Formula; experiment; Method; Remark; Highest zone-center phonon frequency [cm⁻¹]
HP2-silicon disulfide; SiS2 (bulk chain structure of edge-sharing tetrahedra, Ibam): highest zone-centre phonon = 630 cm⁻¹ (Raman); r2SCAN; without LO-TO splitting; 615